{"compound": "AlPS4", "space_group": "No. 16", "method": "r2SCAN+rVV10", "V/N [Å3/atom]": 25, "lab value": "volume = 23.99 Å³/atom (diffraction)"}
{"compound": "Ge3ZrO8", "space_group": "P-42m", "method": "PBEsol", "ρ [g/cc]": 6.022, "nearest-neighbor distance averaged over all atoms [Å]": 1.838, "lattice parameter along the a axis [Å]": 4.709, "lattice constant c [Å]": 5.435, "Ge-site bond length averaged over the 4 nearest neighbours [Å]": 1.832}
{"compound": "C9H4Br3N", "space_group": "P21/c", "method": "r2SCAN + SOC", "SOC-induced valence-band spin splitting [meV]": 0.00, "coefficient α of the SOC-induced valence-band spin splitting [eV Å]": 0.00, "conduction-electron spin splitting [meV]": 0.00, "CB spin-splitting coefficient α [eV Å]": 0.00}
{"compound": "GaSe2", "space_group": "P1", "system": "+1.6% uniaxial strain along [100]", "method": "M08-HX", "theoretical VBM–CBM gap [eV]": 4.0}
{"compound": "SiAsSe", "space_group": "Pnna", "method": "HSE06+D3", "theoretical smallest direct gap [eV]": 2.80, "theoretical electronic band gap Eg with SOC included [eV]": 2.59, "ρ [g/cc]": 4.39, "signed distance to the hull of all other phases (positive above) [meV atom⁻¹]": -5}
{"compound": "UBC", "space_group": "No. 63", "method": "PBEsol+SOC", "theoretical VBM–CBM gap [eV]": 0.0}
{"compound": "La2Ni3PdSb4", "space_group": "No. 115", "method": "r2SCAN", "mean imaginary part of the interband dielectric function from 800 to 2500 nm": 31}
{"compound": "LaCuOSe", "space_group": "P4/nmm", "method": "r2SCAN", "r2SCAN electronic dielectric constant": 7.15}
{"compound": "La3VO6", "space_group": "Cmc21", "system": "at 300 K", "method": "r2SCAN+U", "phonon frequency below which 50% of the heat is carried for a grain size of 100 nm [cm^-1]": 55, "phonon frequency below which 90% of the heat is carried for a grain size of 100 nm [cm^-1]": 213}
{"compound": "MnCoGa6", "space_group": "No. 65", "method": "r2SCAN", "incompressibility [GPa]": 96}
{"compound": "Hf2Ta3Ir", "space_group": "No. 194", "method": "r2SCAN", "mean net atomic charge of Hf from Bader analysis [e]": 1.34, "mean net atomic charge of Ta from Bader analysis [e]": -0.09, "mean net atomic charge of Ir from Bader analysis [e]": -2.40}
{"compound": "NbV2Al", "space_group": "No. 225", "method": "r2SCAN", "elastic tensor component C11 [GPa]": 216, "elastic tensor component C12 [GPa]": 108, "elastic tensor component C44 [GPa]": 113}
{"compound": "Mn2CoPb", "space_group": "No. 216", "method": "PBEsol", "largest on-site spin moment [μ_B]": 3.047}
{"compound": "Ge", "space_group": "No. 122", "method": "HSE06", "theoretical VBM–CBM gap [eV]": 0.6}
{"compound": "Hf2TiN2", "space_group": "No. 166", "system": "shear strain of +2.25% between the [0001] and [1-100] directions", "method": "PET-OMAD-S (machine-learned potential)", "lowest Γ-point phonon frequency excluding acoustic modes (imaginary reported as negative) [cm^-1]": 91.71}
{"compound": "Cr2F5", "space_group": "No. 15", "system": "for T = 300 K", "method": "r2SCAN+U", "size of cubic forces relative to harmonic forces in per cent for classical thermal motion": 19, "Γ_4ph as a percentage of Γ_total for heat-carrying phonons": 19, "percentage contribution of tunneling to thermal conductivity": 15}
{"compound": "CoNiRh14", "space_group": "No. 38", "method": "r2SCAN", "D(EF) [per eV per atom]": 1.23}
{"compound": "Ca2MgAsP", "space_group": "Cmc21", "method": "r2SCAN + SOC", "a-axis electrical conductivity per relaxation time σ/τ of the undoped material at 900 K [×10¹⁸ per Ω m s]": 0.00049, "σbb/τ at zero doping and T = 900 K [×10¹⁸ per Ω m s]": 0.00012, "undoped electrical conductivity over relaxation time along the c axis at 900 K [×10¹⁸ per Ω m s]": 0.00013}
{"compound": "Mg2NiRh5B2", "space_group": "P4/mbm", "system": "dilute Hf solute", "method": "r2SCAN", "remark": "it replaces Mg", "solution energy E_sol at solute saturation [eV]": 0.32, "volume change ΔV [Å³ per solute atom]": 4.1}
{"compound": "MnSe", "space_group": "No. 129", "method": "r2SCAN+rVV10", "me* in the ab plane [mₑ]": 1.3, "effective mass of electrons along the crystallographic c axis [mₑ]": 1.1}
{"compound": "EuYbSi4N7", "space_group": "P63mc", "method": "r2SCAN", "D(EF) [per eV per atom]": 0.65}
{"compound": "Mg2PN3", "space_group": "No. 64", "method": "r2SCAN", "lowest photon energy hν with α ≥ 10 μm⁻¹ [eV]": 5.791, "optical reflectivity at a wavelength of 589 nm [%]": 12.92, "refractive index at a wavelength of 589 nm": 2.122, "589 nm extinction coefficient": 0.000, "refractive index at a wavelength of 193 nm": 3.044, "193 nm extinction coefficient": 0.545}
{"compound": "TiTa2Rh", "space_group": "P4mm", "method": "r2SCAN", "Ti-site Vzz [×10²¹ V/m²]": 0.50, "electric field gradient asymmetry η at the titanium nucleus": 0.00, "size of the Ti NMR quadrupolar coupling CQ [MHz]": 3.01, "highest-frequency Ti NQR line [MHz]": 0.644, "Rh-site Vzz [×10²¹ V/m²]": -9.59, "electric field gradient asymmetry η at the rhodium nucleus": 0.00}
{"compound": "KBa4Sb3O", "space_group": "No. 140", "method": "r2SCAN+rVV10", "enthalpy of formation [eV/atom]": -1.6}
{"compound": "Y2Rh3AuHg2", "space_group": "No. 47", "method": "r2SCAN+rVV10", "shear modulus μ [GPa]": 55, "elastic modulus (E) [GPa]": 145}
{"compound": "PbCd2Cl6", "space_group": "No. 162", "method": "r2SCAN+rVV10", "dE_g/dP [meV/GPa]": 14.0, "theoretical hydrostatic deformation potential of the gap (dE_g/dlnV) [eV]": -0.55, "theoretical logarithmic volume derivative of the minimum direct bandgap [eV]": -0.65, "bulk modulus of elasticity [GPa]": 39.4}
{"compound": "BaSi7P10", "space_group": "No. 1", "method": "r2SCAN + SOC", "remark": "The undoped crystal's own electrons and holes change the coefficient by 10 μV/K or more up to 10¹⁸ per cm³ at 900 K, and the second set's often at heavier doping and lower temperature too. Those values hang on the gap, and on giving electrons and holes the same relaxation time. r2SCAN usually makes a gap too narrow. HSE06 gives these bands a gap of 1.38 eV", "intrinsic Seebeck coefficient along the direction of highest electrical conductivity at 600 K [μV K⁻¹]": -563, "intrinsic Seebeck coefficient along the direction of highest electrical conductivity at 900 K [μV K⁻¹]": -450, "undoped Seebeck coefficient along the second-best conducting direction at 600 K [μV K⁻¹]": -744, "undoped Seebeck coefficient along the second-best conducting direction at 900 K [μV K⁻¹]": -510, "undoped Seebeck coefficient along the third-best conducting direction at 600 K [μV K⁻¹]": -433, "undoped Seebeck coefficient along the third-best conducting direction at 900 K [μV K⁻¹]": -456}
{"compound": "tolbachite (CuCl2)", "space_group": "C2/m", "system": "at 300 K", "method": "r2SCAN+rVV10", "single-grain lattice thermal conductivity κl (a axis, 100 nm grain) [W/mK]": 1.4, "lattice thermal conductivity κL of an individual 100 nm crystallite along the b axis [W/mK]": 9.6, "single-grain lattice thermal conductivity κl (c axis, 100 nm grain) [W/mK]": 0.64}
{"compound": "Ba4YRu3O12", "space_group": "Cm", "method": "r2SCAN", "splitting between the top valence band and the next same-spin band [eV]": 0.23}
{"compound": "TiV2O6", "space_group": "No. 12", "method": "r2SCAN+U and HSE06", "remark": "has imaginary modes", "high-frequency dielectric constant": 4.96, "index of refraction (n)": 2.23, "optical anisotropy Δn": 0.126, "normal-incidence reflectance below the band gap": 0.145, "electronic polarizability [Å³ per formula unit]": 15.3, "max. polar LO freq. [cm^-1]": 1076}
{"compound": "Fe3AlGe", "space_group": "R-3m", "system": "(01-12) surface, ending in FeAl over 2 Fe", "method": "r2SCAN", "mean tensile surface stress (τ11 + τ22)/2 [N/m]": 0.2}
{"compound": "38.5In2O3·46.2HfO2·15.4Ga2O3 glass", "method": "r2SCAN+rVV10", "remark": "a learned potential made the glass; this method failed its lab check; its conductivities tend to be low", "Allen-Feldman thermal conductivity at 100 K [W/mK]": 0.413, "Allen-Feldman thermal conductivity at 150 K [W/mK]": 0.548, "Allen-Feldman thermal conductivity at 200 K [W/mK]": 0.646, "Allen-Feldman thermal conductivity at 250 K [W/mK]": 0.716, "Allen-Feldman thermal conductivity at 400 K [W/mK]": 0.826, "Allen-Feldman thermal conductivity at 500 K [W/mK]": 0.859}